Simulation summary

Task: estimate the DFT-LDA result for InGa3NP2As (No. 25) (+1.5% (001) biaxial strain).
Answer: volume 19 Å³/atom

Task: estimate the DFT-LDA result for SnN2 (No. 205).
Answer: volume 11 Å³/atom

Q: What does DFT-LDA give for L12 TiCo3 (remark: doubtful)?
A: The volume is 11 Å³/atom.
Experiment gives it a volume of 11.38 Å³/atom (diffraction).

Q: What does r²SCAN+rVV10 give for MnFe2Ni (P3m1)?
A: The volume is 12 Å³/atom.

Q: What does DFT (PBEsol) give for ordered HgSe0.5Te0.5 (No. 156) (at a pressure of 0.5 GPa)?
A: The volume is 31 Å³/atom.

Task: estimate the revTPSS result for SnCoGe (No. 216).
Answer: volume 17 Å³/atom

Task: estimate the r²SCAN+rVV10 result for C12H13ClO4 (P-1).
Answer: volume 9 Å³/atom

Task: estimate the SevenNet-l3i5 (machine-learned potential) result for LiAg6Al (No. 123).
Answer: volume 17 Å³/atom

Task: estimate the r2SCAN meta-GGA result for Ca2Ni3Zn (No. 194).
Answer: volume 16 Å³/atom

Task: estimate the PET-OMAD-S (machine-learned potential) result for ZrTi2AgN (P4/mmm) (-1% uniaxial strain along [110]).
Answer: volume 15 Å³/atom

Task: estimate the r2SCAN meta-GGA result for TlUTeO6 (No. 74).
Answer: volume 17 Å³/atom

Q: What does HSE06 hybrid DFT give for Ag4CdGe2S7 (No. 9)?
A: The volume is 23 Å³/atom.
Experimentally, it has a volume of 22.37 Å³/atom (diffraction).

Q: What does r2SCAN meta-GGA give for Tl4HClBr2 (P2/m)?
A: The volume is 32 Å³/atom.

Task: estimate the r²SCAN+U result for Ca2CuO2Cl2 (calcium copper oxychloride) (No. 139).
Answer: volume 16 Å³/atom
Experimentally, it has a volume of 15.99 Å³/atom (diffraction).

Task: estimate the AM05 result for Na2LuScSeS3 (Pm).
Answer: volume 21 Å³/atom

Task: estimate the r²SCAN-L result for Hf2GeN (No. 194) (+1.2% (0001) biaxial strain).
Answer: volume 15 Å³/atom

Q: What does r2SCAN meta-GGA give for CaPd5As2 (Immm)?
A: The volume is 17 Å³/atom.

Q: What does r2SCAN meta-GGA give for rock-salt potassium bromide?
A: The volume is 36 Å³/atom.
In the lab, it shows a volume of 35.94 Å³/atom (diffraction).

Task: estimate the r2SCAN meta-GGA result for ordered Rb0.5K1.5OsO3 (No. 147).
Answer: volume 22 Å³/atom

Q: What does r2SCAN meta-GGA give for HfZn2Ga2 (No. 63)?
A: The volume is 16 Å³/atom.

Task: estimate the DFT (PBEsol) result for BaMg2 (No. 15).
Answer: volume 34 Å³/atom
When BaMg2 (P63/mmc) is measured, the volume is 34.16 Å³/atom (diffraction).

Q: What does r2SCAN meta-GGA give for In6P4SbAs (No. 8)?
A: The volume is 28 Å³/atom.

Task: estimate the r2SCAN meta-GGA result for Mn3Zn3B (No. 227).
Answer: volume 13 Å³/atom

Task: estimate the MACE-MPA-0 (machine-learned potential) result for CaCoOS (No. 36).
Answer: volume 17 Å³/atom